We ran r²SCAN on KSH [P21/m] and found that its bulk modulus B_0 is 16 GPa. We ran LDA on ZrAl6 [Fm-3m] and found that its bulk modulus B_0 is 92 GPa. We ran r2SCAN+U on layered Li2MnO3 [C2/m] and found that its bulk modulus B_0 is 127 GPa. When Zr3S [I-4] is calculated with r²SCAN, the bulk modulus B_0 is 121 GPa. When TaRh2B4 [Immm] is calculated with PBEsol, the bulk modulus B_0 is 321 GPa. When Fe14AlGe [Pm-3m] is calculated with r²SCAN, the bulk modulus B_0 is 174 GPa. When Cu4CdZnO8 [P2/c] is calculated with r²SCAN, the bulk modulus B_0 is 149 GPa. We ran r2SCAN+rVV10 on Be2Sn2AsP3 [C2] and found that its bulk modulus B_0 is 78 GPa. We ran HSE06 on MgAu2CoC [P4/mmm] (remark: doubtful: the run may have ended in a false, metastable or unconverged electronic or spin state) and found that its bulk modulus B_0 is 124 GPa. We ran r²SCAN on NiAs-type AlAs [P63/mmc] and found that its bulk modulus B_0 is 94 GPa. Measurements on it find a bulk modulus of 73 GPa (NiAs type, high-pressure phase, extrapolated to zero pressure, EDXD). When Ti2MoCu [Fm-3m] is calculated with EAM (force field), the bulk modulus B_0 is 125 GPa. We ran r²SCAN on Au8Zn2Ga [C2/m] and found that its bulk modulus B_0 is 122 GPa. We ran r²SCAN on LaBN2 [R-3c] and found that its bulk modulus B_0 is 144 GPa. When La2ScTiO6 [P21/c] is calculated with r2SCAN+U, the bulk modulus B_0 is 169 GPa. We ran r2SCAN+rVV10 on Ca2IrB [R3m] and found that its bulk modulus B_0 is 58 GPa. When Sr2CaCu3O6 [C2/m] is calculated with PBEsol, the bulk modulus B_0 is 126 GPa. When CuMnTeS [P3m1] is calculated with r²SCAN, the bulk modulus B_0 is 57 GPa. When KNp2Te6 [Immm] is calculated with SevenNet-l3i5 (machine-learned potential), the bulk modulus B_0 is 27 GPa. When WCrRhIr [Pmmm] is calculated with r²SCAN, the bulk modulus B_0 is 284 GPa. When Ir10NiPt [I4/mmm] is calculated with SevenNet-0 (machine-learned potential), the bulk modulus B_0 is 333 GPa. When SrAu2Al2 [I4/mmm] is calculated with r²SCAN, the bulk modulus B_0 is 73 GPa. We ran r2SCAN+rVV10 on CaLa2CoBi [P4/mmm] and found that its bulk modulus B_0 is 51 GPa. We ran PET-MAD-S 1.6 (machine-learned potential) on HfAsP [P4/nmm] and found that its bulk modulus B_0 is 108 GPa. When Zr3As2 [Pnma] is calculated with r²SCAN, the bulk modulus B_0 is 133 GPa. We ran r²SCAN on La3Pd2Al4 [C2/m] and found that its bulk modulus B_0 is 71 GPa. When Cu2CaSiS3Se [Cm] is calculated with PBEsol, the bulk modulus B_0 is 67 GPa. When Li2U3O7(PO4)2 [I41/amd] is calculated with r²SCAN, the bulk modulus B_0 is 74 GPa. We ran PBEsol on FeCo3Ge [Cmcm] and found that its bulk modulus B_0 is 220 GPa. When SrAlTaO5 [C2/c] is calculated with r²SCAN, the bulk modulus B_0 is 129 GPa. We ran PBEsol on Ga7PAs5Sb [R3m] and found that its bulk modulus B_0 is 67 GPa. When LiMoO3 [R3c] is calculated with r²SCAN, the bulk modulus B_0 is 142 GPa. We ran r2SCAN+rVV10 on tetradymite-type Sb2Te2Se and found that its bulk modulus B_0 is 31 GPa. In the lab, Sb2Te2Se (R-3m) shows a bulk modulus of 44 GPa (powder, high-pressure X-ray diffraction).